DFT results

Q: What does r2SCAN give for SrCa2MoN4 in Pbca?
A: The average Bader volume of Sr is 19.0 Å^3, the average Bader volume of Ca is 12.8 Å^3, the average Bader volume of Mo is 11.7 Å^3 and the average Bader volume of N is 19.0 Å^3.

Task: estimate the r2SCAN result for MgCuAs in P63mc.
Answer: absolute value of the nuclear quadrupole coupling constant of copper 0.282 MHz, position of the highest-frequency peak in the copper NQR spectrum 0.141 MHz, arsenic electric field gradient (V_zz) 3.28 ×10²¹ V/m², asymmetry parameter of the electric field gradient at As 0.00, absolute value of the nuclear quadrupole coupling constant of arsenic 24.7 MHz and position of the highest-frequency peak in the arsenic NQR spectrum 12.3 MHz

Q: What does r2SCAN give for In7Ga8Al16WO48 in C2 (remark: the magnetic order is undecided)?
A: The max. atomic moment is 1.48 μB, the saturation magnetic polarisation J_s is 0.04 T and the energy by which FM order is favored over the best competing order is 0.0 meV per magnetic atom.

Q: What does r2SCAN+rVV10 give for β-TeO2?
A: The B/G is 1.65, the longitudinal sound velocity v_L is 3.32 km/s, the transverse speed of sound is 1.92 km/s, the mean sound velocity v_m is 2.13 km/s, the θ_Debye is 256 K and the κ_ph,min is 0.65 W/(m K).
Experimentally, TeO2 (P41212) has a transverse speed of sound of 0.617 km/s (slow shear wave). Experimentally, TeO2 (P43212) has a mean speed of sound of 1.907 km/s (single crystal, 303 K) and a Debye temperature of 235 K (single crystal, from elastic constants, resonant ultrasound elastic constants to 10 K). Experimentally, TeO2 (tetragonal, P41212) has a longitudinal speed of sound of 3.472 km/s (293 K, Hill average from single-crystal constants, ultrasonic pulse).

Task: estimate the r2SCAN result for the Er3Co2Ga4 (20-21) surface in P-6.
Answer: surface energy per unit area 1.44 J m-2

Task: estimate the HSE06 result for Ca2Sr2SiGe in P-4m2.
Answer: theoretical direct band gap 0.869 eV

Q: What does optB88-vdW give for Ca4Au4Bi3As in Imm2?
A: The mean atomic volume is 26.0 Å³ per atom.

Task: estimate the r2SCAN+rVV10 shifted to the HSE06 gap result for CsBiMgSe3 in P21/m.
Answer: refractive index at 589 nm at 13° to the c axis 2.61, refractive index at 589 nm for light polarized at 32° to a 2.88 and refractive index along the b axis at 589 nm 3.06

Q: What does r2SCAN give for SrZrSe3 in Pnma?
A: The net magnetization is 0.00 μB per atom.

Q: What does r2SCAN+rVV10 with HSE06 band edges give for F-43m cadmium sulfide (110)/Fm-3m lead sulfide (100), lattice match 3?
A: The E_v(CdS) - E_v(PbS) is -1.05 eV and the E_c(CdS) - E_c(PbS) is 0.617 eV.

Q: What does r2SCAN give for Li2MgTl in Fm-3m?
A: The mean atomic volume is 18.8 Å³ per atom.
Experimentally, it has a volume of 19.68 Å³/atom (diffraction).

Q: What does PBEsol+DMFT give for the (100) surface of SmCoSb2 in P4/nmm (8.6 Å film)?
A: The maximum PM-phase persistent d-shell moment is 0.446 μB, the largest instantaneous d-shell moment m_inst is 1.453 μB and the ratio of the quasiparticle effective mass to the band mass is 1.457.